compound & symmetry & case & theory & remark & result & experiment \\
\hline
LiGaCl4 & I-4 & - & WC & - & K$_0$ 6 GPa & - \\
La1 Pt2 Sb1 Sn1 & P4/nmm & - & r²SCAN & - & closest Pt–Sb contact distance 2.60 Å; closest Pt–Sn contact distance 2.68 Å; closest La–Pt contact distance 3.43 Å & - \\
LaSe2F & P-1 & - & r2SCAN shifted to the HSE06 gap & - & refractive index at 589 nm for light polarized at 18° to a 2.40; refractive index at 589 nm for light polarized at 24° to b 2.69; principal refractive index at 589 nm (axis inclined 35° to c) 2.92 & - \\
Np1 O6 Ti2 & C2/m & - & r²SCAN & - & m$_h$ at 13° to [001] 18 m₀; effective mass of holes at 13° to the bc-plane normal 45 m₀ & - \\
Co1 Mn1 Rh1 Si1 & P4/nmm & - & r²SCAN & - & calculated band gap 0.00 eV & - \\
Ir1 Mg1 O4 & Pnc2 & at 300 K & r²SCAN & - & phonon thermal conductivity 22 W/mK; isotopically pure κ$_{ph}$ 22 W/mK; polycrystalline lattice thermal conductivity (100 nm grain size) 12 W/mK; thermal diffusivity due to phonons 7.7 mm²/s; constant-volume heat capacity 2.84 MJ/(m³ K); C$_v$-weighted anharmonic phonon linewidth as % of frequency 0.87 & - \\
Al1 Cd1 S1 Sb1 & R3m & - & HSE06 with spin–orbit coupling & - & 600 K conductivity-to-relaxation-time ratio (undoped) 0.00080 ×10¹⁸ per Ω m s; 900 K conductivity-to-relaxation-time ratio (undoped) 0.022 ×10¹⁸ per Ω m s & - \\
a-Ti–Pb–W–O (28 at.% Ti, 2.7 at.% Pb, 2.7 at.% W and 66.7 at.% O) & - & - & r2SCAN+rVV10 & a learned potential made the glass & Cahill-Pohl minimum thermal conductivity at 300 K 1.0 W/mK; Cahill-Pohl minimum thermal conductivity at high temperature 1.2 W/mK; longitudinal elastic wave speed 5.36 km/s; v$_T$ 2.82 km/s & - \\
Cs2Pu3O8(SeO3)2 & P-1 & - & r²SCAN & - & magnetization M 0.29 μB/atom & - \\
MnGeO3 & C2/c & at 600 K & r2SCAN+U & - & 50% thermal conductivity accumulation frequency 64 cm^-1; 90% thermal conductivity accumulation frequency 204 cm^-1 & - \\
LaGdIn6 & P4/mmm & - & r²SCAN & - & magnetization M 0.00 μB/atom & - \\
Ca2 Rh1 & I4/mmm & - & HISS & doubtful & avg. Fermi velocity v$_F$ 8.811 10⁵ m/s & - \\
Al1 Se1 Si1 & R-3m & - & HSE06 with spin-orbit coupling & - & calculated band gap 1.90 eV & - \\
Al1 Cu1 Pd2(100) surface & I4/mmm & 6.0 Å film & r2SCAN+D3(BJ)-ATM & - & work function φ 4.61 eV & - \\
Ba1 Pt1 Zn3 & Imma & - & r²SCAN & - & mean ε2 over 800–2500 nm (interband only, no Drude term) 29 & - \\
Mg2TaCu & I4/mmm & - & GGA-PBEsol & - & E$_{form}$ 0.28 eV/atom & - \\
Cl2 I1 Li1 & P6$_3$/mmc & - & N12-SX & - & strong-absorption onset (α = 10 μm⁻¹) 4.569 eV; reflectivity at 589 nm 11.43 %; refractive index at a wavelength of 589 nm 2.021; extinction coefficient at 589 nm 0.000; refractive index at a wavelength of 193 nm 0.940; extinction coefficient at 193 nm 1.220 & - \\
Al2 Ir3 Mn1 & P-3m1 & - & r²SCAN & - & magnetization M 0.00 μB/atom & - \\
Ag1 Cl4 Hg1 Na1 & Imma & - & r2SCAN+rVV10 & - & EFG tensor eigenvalue V$_{zz}$ for Na -0.21 ×10²¹ V/m²; Na-site field-gradient asymmetry parameter 0.85; Na quadrupolar coupling constant C$_Q$ (absolute value) 0.534 MHz; highest zero-field quadrupole resonance frequency of the Na nuclei 0.298 MHz; EFG tensor eigenvalue V$_{zz}$ for Ag -6.63 ×10²¹ V/m² & - \\
Hf3Zr7 & Immm & - & r²SCAN & - & bare plasma frequency ω$_{pl}$ 3.59 eV; root mean square (RMS) electron velocity on the Fermi surface 3.24 ×10⁵ m/s; ρ$_{0λ}$ product 13.5 ×10⁻¹⁶ Ω m²; smallest principal plasma frequency 3.33 eV; largest principal plasma frequency 3.78 eV; ρλ along the most favorable axis 11.6 ×10⁻¹⁶ Ω m² & - \\
Au1 Cu4 Pd1 & F-43m & - & HSE & - & lowest ω$_{opt}$(Γ) (< 0 if imaginary) 32.91 cm^-1 & - \\
La3Mg3Pd2Pt & P-62m & - & r²SCAN & - & EFG tensor eigenvalue V$_{zz}$ for La 3.40 ×10²¹ V/m²; La-site field-gradient asymmetry parameter 0.10; La quadrupolar coupling constant C$_Q$ (absolute value) 16.9 MHz; highest zero-field quadrupole resonance frequency of the La nuclei 3.62 MHz; EFG tensor eigenvalue V$_{zz}$ for Mg 0.91 ×10²¹ V/m²; Mg-site field-gradient asymmetry parameter 0.16 & - \\
Nb1 Si1 Ti2 & P4/mmm & - & r²SCAN & - & free-carrier plasma energy without interband screening 4.38 eV; lowest of the three principal unscreened plasma energies 4.22 eV; energy of the lowest-lying plasmon 18.79 eV; localized surface plasmon resonance quality factor −ε$_1$/ε$_2$ at 633 nm 0.05; fraction of incident sunlight absorbed by an opaque specimen 40 %; fraction of daylight transmitted by a 10-nm-thick film 18 % & - \\
anatase (TiO$_2$) & - & Mg-H pair ($\mathrm{Mg_{Ti}}$–$\mathrm{H_{i}}$) & HSE & - & pairing energy (energy cost of separating the pair) for E$_F$ = E$_v$ + E$_g$/2 0.41 eV; pairing energy (energy cost of separating the pair) for n-type limit, E$_F$ = E$_c$ 0.41 eV; pairing energy (energy cost of separating the pair) for neutral defects 2.70 eV & - \\
TlUOBr4 & C2/m & - & r2SCAN+rVV10 & - & atomic volume 29.8 A^3/atom & - \\
Mo1 Pt2 & Immm & - & r²SCAN & has imaginary modes & maximum imaginary frequency in the phonon spectrum (given as negative) -100 cm^-1; high-frequency edge of the phonon DOS 232 cm^-1 & - \\
Mo1 O5 P1 & P4/n & - & r2SCAN+U & - & atomic volume 11.7 A^3/atom & Mo1 O5 P1 (Cc): volume 12.23 Å³/atom (300 K, diffraction) \\
α-MnMoO$_4$(001) surface & C2/m & O-terminated, with Mo beneath, from the bulk band edges & HSE & - & surface EA 4.05 eV & - \\
Ba8 O24 Ti7 Zr1 & I4mm & electrons & r2SCAN with spin–orbit coupling & - & (PF/τ)_max (300 K) 7.0 ×10¹⁰ W/(m K² s); (PF/τ)_max (600 K) 14 ×10¹⁰ W/(m K² s); (PF/τ)_max (900 K) 21 ×10¹⁰ W/(m K² s) & - \\
Ba9Ge4O & I4/m & - & r²SCAN & - & ⟨q$_{Bader}$⟩(Ba) 1.12 e; ⟨q$_{Bader}$⟩(Ge) -2.15 e; ⟨q$_{Bader}$⟩(O) -1.48 e & - \\
B1 O3 Sc1(110) surface & Cmcm & - & r²SCAN & - & surface ionization energy 6.91 eV & - \\
Sc1 Se1 & P6$_3$/mmc & - & r²SCAN & - & ⟨q$_{Bader}$⟩(Sc) 1.53 e; ⟨q$_{Bader}$⟩(Se) -1.53 e & - \\